DFT results

Crystal	Symmetry	Case	Theory	Result	expt.
Cd2Sn2AsP3	C2, no. 5	Sb substituting for Sn (Sb_Sn)	DD-RSH-CAM	E(+/0) - E_VBM 1.00 eV; E_CBM - E(+/0) 0.00 eV	-
Zr4MnNiAs2	Pm, no. 6	-	r2SCAN	number of 4d electrons per zirconium atom in filled states 3.2; occupied Zr 4d band center relative to the Fermi level -1.94 eV; number of 3d electrons per manganese atom in filled states 5.7; occupied Mn 3d band center relative to the Fermi level -2.53 eV; number of 3d electrons per nickel atom in filled states 8.8; occupied Ni 3d band center relative to the Fermi level -2.20 eV	-
GeAs2O7	P-1	(110) surface	r2SCAN+rVV10	surface ionization potential (semilocal DFT) 9.85 eV; surface electron affinity (semilocal DFT) 6.31 eV	-
Ni2Si	Pmmn, no. 59	-	r2SCAN	ρ(300 K) 11.7 μΩ-cm	Ni2Si (orthorhombic, Pnma): resistivity = 25 μΩ cm (approximate)
MnCrO4	P2/c, no. 13	-	r2SCAN+U	mean atomic volume 9.3 Å³ per atom	MnCrO4 (Cmcm): volume = 12.84 Å³/atom (298 K, diffraction)
Fe5Co	Cmmm, no. 65	-	r2SCAN	ε1 at 633 nm -1.4; ε2 at 633 nm 19	-
BaTaSbO6	P-31c, no. 163	conduction electrons	r2SCAN with spin–orbit coupling	(S²σ/τ)_max at T = 300 K 9.8 ×10¹⁰ W/(m K² s); (S²σ/τ)_max at T = 600 K 19 ×10¹⁰ W/(m K² s); (S²σ/τ)_max at T = 900 K 26 ×10¹⁰ W/(m K² s)	-
Ca9CdO10	C2/m, no. 12	Cd monovacancy (V_Cd)	HSE06	E(-/2-) - E_VBM 0.93 eV; E_CBM - E(-/2-) 4.16 eV	-
Ba2Sr2Y2Cu6O13	Fmm2, no. 42	-	r2SCAN	enthalpy of formation -2.09 eV per atom	-
Li2MgTi9O20	Pm, no. 6	-	r2SCAN	calculated energy band gap 3.25 eV	-
WCu	P4/mmm, no. 123	-	PBEsol	DOS within ~0.2 eV of EF 0.816 states/eV per atom; average vF 5.010 10⁵ m/s; ħω_p (directional average) 7.359 eV; intraband plasma frequency ωp (E ∥ ab) 8.181 eV; Drude plasma energy ħω_p along the c axis 5.350 eV; product of resistivity and electron mean free path, averaged over directions 5.984 10⁻¹⁶ Ω m²	-
Ag2HgGeS4	Pc, no. 7	-	r2SCAN	calculated minimum direct band gap with spin-orbit coupling 0.85 eV	-
KAu2	Imma, no. 74	-	HISS	lowest zone-center optical phonon frequency (negative if imaginary) 38.54 cm-1	-
Tl3SbCl6	P21/c, no. 14	-	r2SCAN+rVV10	convex hull distance ΔE_hull 27 meV per atom; cohesive energy 2.93 eV per atom; density ρ 5.17 g/cm^3; ΔEf with SOC -1.102 eV per atom	-
Pb2TeO5	C2/c, no. 15	-	r2SCAN	convex hull distance ΔE_hull 0.0 meV per atom; cohesive energy 4.02 eV per atom; density ρ 8.70 g/cm^3; ΔEf with SOC -1.167 eV per atom	density = 8.806 g/cm³ (ottoite, calculated from X-ray cell)
Ti2VNi12Al	P-6m2, no. 187	-	r2SCAN	calculated energy band gap 0.00 eV	-
Cu2MnI4	Fmm2, no. 42	at the lattice parameters of Cu2CoI4	HSE06	largest local spin magnetic moment μ_spin 4.491 μB	-
LaY4Te5	Immm, no. 71	-	r2SCAN+rVV10	spectral reflectance R(λ) at 450 nm 10 %; spectral reflectance R(λ) at 550 nm 23 %; spectral reflectance R(λ) at 633 nm 42 %; spectral reflectance R(λ) at 650 nm 45 %	-
CaYAgS3	C2/m, no. 12	-	HSE06	calculated widest gap in the density of states around EF 1.590 eV; calculated ε(lowest unoccupied) − ε(highest occupied) 1.590 eV	-
HgZnSe2	P-4m2	-	r2SCAN+rVV10	average phonon frequency of the Hg atoms 61 cm-1; average phonon frequency of the Zn atoms 140 cm-1; average phonon frequency of the Se atoms 155 cm-1	-
C4H14O6P2Sn	P21/c	-	r2SCAN+rVV10	me* 1.80 m_e	-
In5Te	Cm	-	r2SCAN	free-carrier plasma frequency 5.13 eV; Fermi-surface rms average of vF 8.53 ×10⁵ m/s; resistivity–mean free path product (ρλ) 17.2 ×10⁻¹⁶ Ω m²; lowest free-carrier plasma energy 4.07 eV; largest principal value of ωp 5.60 eV; resistivity scaling figure of merit ρλ for the best axis 14.3 ×10⁻¹⁶ Ω m²	-
SrCaFe(PO4)2	P-1, no. 2	-	HSE06	calculated energy band gap 4.04 eV	-
Sr2CuZrSe5	Cmc21, no. 36	-	r2SCAN+rVV10	free-carrier plasma frequency 1.68 eV; Fermi-surface rms average of vF 2.65 ×10⁵ m/s; resistivity–mean free path product (ρλ) 48.1 ×10⁻¹⁶ Ω m²; lowest free-carrier plasma energy 0.69 eV; largest principal value of ωp 2.36 eV; resistivity scaling figure of merit ρλ for the best axis 25.9 ×10⁻¹⁶ Ω m²	-